Calculated properties

InZn4Pt3La2 [P-4m2, tetragonal] by r2SCAN meta-GGA → electronic DOS at the Fermi energy 0.55 per eV per atom
Cr2NiO7 [P63/m, hexagonal] by r2SCAN+U (remark: the magnetic order is undecided) → net magnetic moment μ 0.00 μ_B/atom
PtPbSe [Pca21, orthorhombic] by vdW-DF3-opt2 → formation energy per atom -0.34 eV per atom
Mg2Si(110) (Fm-3m) deposited on CsHgF3(100) (Pm-3m), coincidence cell 3 by r2SCAN+rVV10 → work of separation 3.34 J m-2, shortest nearest-neighbour distance across the interface 1.83 angstrom
ZnErCsSe3 [Cmcm, orthorhombic], small electron polaron by r2SCAN+rVV10 (remark: no self-trapped carrier was found) → polaron stabilization energy 0.00 eV
SnSe [I4/mmm], (110) surface, 6.0 Å film by mBEEF → E_vac − E_VBM 4.45 eV [observed: SnSe (orthorhombic (GeS-type, Pnma)): surface ionisation energy 4.92 eV ((100) face, XPS secondary cut-off)]
Al2CuMo5 [P-4m2, tetragonal] by DFT (PBEsol) (remark: without LO-TO splitting) → highest-frequency Γ mode without LO–TO splitting 362 cm-1
Bi2HfBa [R-3m, rhombohedral] by r2SCAN+rVV10 → unsigned quadrupole coupling constant (QCC) of Hf 411 MHz, frequency of the uppermost Hf NQR line 88.1 MHz, electric field gradient Vzz at Bi -6.83 ×10²¹ V/m², quadrupole asymmetry parameter for bismuth 0.00, unsigned quadrupole coupling constant (QCC) of Bi 69.7 MHz, frequency of the uppermost Bi NQR line 11.6 MHz
WTe2Cl6 [P21/c, monoclinic] by r2SCAN+U+rVV10 → energy above hull (E_hull) 42 meV atom⁻¹, mass density 4.17 g cm⁻³
La2Si2O [Pmmn, orthorhombic] by r2SCAN meta-GGA → formation energy per atom -1.67 eV per atom
LaCu2Ga2 [I4/mmm] by r2SCAN meta-GGA → CIELAB lightness 74, CIELAB red-green coordinate a* 11, color parameter b* 3, CIELAB chroma C* 11
AlGaIrCo [P4mm, tetragonal] by r2SCAN meta-GGA → Co 3d electron count per atom (filled states) 8.0, Co 3d-band center vs. EF (occupied states) -1.92 eV, Ir 5d electron count per atom (filled states) 8.1, Ir 5d-band center vs. EF (occupied states) -3.54 eV, Ga 4s electron count per atom (filled states) 1.0, Ga 4s-band center vs. EF (occupied states) -8.22 eV
Al4Ag5Zn3 [Cm, monoclinic] by r2SCAN meta-GGA → vt (polycrystal) 2.567 km s⁻¹, Debye temperature from elastic constants 339.9 K
Hg2NaO2I [P6222, hexagonal], holes by r2SCAN + spin-orbit coupling → Seebeck coefficient at 900 K and a carrier concentration of 1e+18 cm⁻³ 746 μV K⁻¹, Seebeck coefficient at 900 K and a carrier concentration of 1e+19 cm⁻³ 548 μV K⁻¹, Seebeck coefficient at 900 K and a carrier concentration of 1e+20 cm⁻³ 350 μV K⁻¹, Seebeck coefficient at 900 K and a carrier concentration of 1e+21 cm⁻³ 160 μV K⁻¹
TaHf4C5 [R-3m, rhombohedral] by r2SCAN meta-GGA → N(EF) with SOC 0.19 per eV per atom, cohesive energy with SOC 7.99 eV per atom
Ga3LaGe [Cmcm, orthorhombic] by r2SCAN meta-GGA → unscreened free-carrier plasma energy ħω_p 5.61 eV, minimum unscreened plasma energy over polarizations 3.36 eV, first (lowest) plasmon energy 13.53 eV, localised surface plasmon Q factor (−ε1/ε2) for 633 nm light 0.08, absorptance averaged over the solar spectrum in the opaque limit 33 %, light transmittance τv of a 10 nm layer 14 %
Al3InPAs3 [Pmm2, orthorhombic], under 2 GPa by GFN1-xTB (tight binding) → mean atomic volume 22.1 A^3/atom
CoZn6 [Cmmm] by r2SCAN meta-GGA → elastic constant C44 63.5 GPa, elastic constant C55 53.1 GPa, elastic constant C66 86.1 GPa
β-Si3N4 [P63/m, hexagonal], interstitial O diffusion, neutral by HSE06 hybrid DFT → [0 0 1] migration barrier 1.34 eV
AlAs [P42/mnm, tetragonal], Sb on the As site, 1 in every 16 substituted by r2SCAN meta-GGA → substitution energy E_sub 1.00 eV
Rh5PdGa4 [P4/mmm] by r2SCAN meta-GGA → ε2^inter(0.5 eV) 66, ε2^inter(0.75 eV) 42, ε2^inter(1 eV) 35, ε2^inter(1.25 eV) 32, ε2^inter(1.5 eV) 24, ε2^inter(2 eV) 18
Sr2TiO4(001)/Rh(111) interface by r2SCAN+rVV10 (remark: this method failed a lab check: a work of adhesion's change between two substrates) → work of separation 1.13 J m-2, min(W_sep, 2γ_metal) 1.13 J m-2, θc 125 degrees
ZnDyPO [R-3m, rhombohedral] by r2SCAN meta-GGA → mean atomic volume 16.3 A^3/atom
YRhZn [P-62m] by DFT (PBEsol) → mean atomic volume 18.3 A^3/atom
Ti3Y5N8 [R-3m, rhombohedral], (01-12) surface plane by r2SCAN meta-GGA → surface formation energy 1.06 J m-2
CoMnP4O12 [C2/c] by r2SCAN+U → energy above hull (E_hull) 0.0 meV atom⁻¹, mass density 3.24 g cm⁻³
CuIn2Ga8 [P4/mmm] by r2SCAN meta-GGA → bulk modulus B0 52 GPa
Al2ScLaO6 [Imm2, orthorhombic] by r2SCAN meta-GGA → mean atomic volume 10.3 A^3/atom
Zn2Ba [C2/c, monoclinic] by PET-MAD-S 1.6 (machine-learned potential) → formation energy per atom -0.22 eV per atom
BeGeN2 [Pna21, orthorhombic], Cr on the Ge site by r2SCAN with HSE06 band edges → unpaired electron number in the q = +2 state 0.00, unpaired electron number in the q = +1 state 1, unpaired electron number in the q = 0 state 2, unpaired electron number in the q = -1 state 3, unpaired electron number in the q = -2 state 4
TmSeO3Cl [Pnma, orthorhombic], T = 300 K by r2SCAN meta-GGA → median free path of the heat carriers 21 nm, median vg of heat-carrying phonons 2.1 km s⁻¹, median lifetime of heat-carrying phonons 7.8 ps
Sb2XeF14 [P-1] by HSE06 hybrid DFT → theoretical smallest direct band-gap energy Eg,dir 4.48 eV, theoretical band gap with SOC 4.49 eV, theoretical Eg^dir (with SOC) 4.51 eV